First-principles data

K4NaCl5 (Immm)
functional: HSE06@PBE
theoretical smallest direct gap: 6.415 eV

ScInN2 (P-4m2), -1.2% uniaxial strain along [001]
functional: GW (G0W0@PBEsol)
theoretical smallest direct gap: 2.802 eV

cubic ZrO2
functional: HSE06@PBE
theoretical smallest direct gap: 5.700 eV
experiment: ZrO2 (monoclinic, P21/c): smallest direct gap = 5.3 eV (electron energy loss spectroscopy)

HfZrS4 (Pmmn)
functional: HSE06@PBE
theoretical smallest direct gap: 1.761 eV

ScGaN2 (P3m1), -1.5% biaxial strain in the (0001) plane
functional: HSE
theoretical smallest direct gap: 3.694 eV

2H-SnS2, +1.6% biaxial strain in the (0001) plane, other dimensions held
functional: HSE06@PBE
theoretical smallest direct gap: 2.217 eV
experiment: unstrained SnS2 (CdI2 type, P-3m1): smallest direct gap = 2.88 eV (single crystal, forbidden direct transitions, optical absorption)

HGaO2 (Pnnm), on the lattice of HAlO2
functional: HSE06@PBE
theoretical smallest direct gap: 6.487 eV
experiment: HGaO2 (Pnma): band gap = 4.9 eV (nanostructure, UV-vis absorption)

antifluorite Be2C, +3% biaxial strain in the (001) plane
functional: GGA-PBE
theoretical smallest direct gap: 3.580 eV

zincblende BN, +1.5% biaxial strain in the (001) plane
functional: GGA-PBE
theoretical smallest direct gap: 8.509 eV
experiment: BN (hexagonal (h-BN), P63/mmc): smallest direct gap = 6.45 eV (film, doped, 300 K, photocurrent excitation spectroscopy)

AlInN2 (Pmma)
functional: HSE06@PBE
theoretical smallest direct gap: 1.679 eV
experiment: Al0.5In0.5N (alloy, wurtzite, P63mc): optical gap = 2.56 eV (film, sputtered on sapphire, degenerate n-type 10^20-10^21 cm-3, Burstein-Moss shifted)

TiSi2C3 (I-4m2), +3% biaxial strain in the (001) plane, other dimensions held
functional: HSEsol
theoretical smallest direct gap: 1.705 eV

AlSb (F-43m), at 2 GPa
functional: PBE+SOC
theoretical smallest direct gap: 1.335 eV
experiment: AlSb (zincblende, F-43m) at ambient pressure: smallest direct gap = 2.22 eV (298 K, electroreflectance)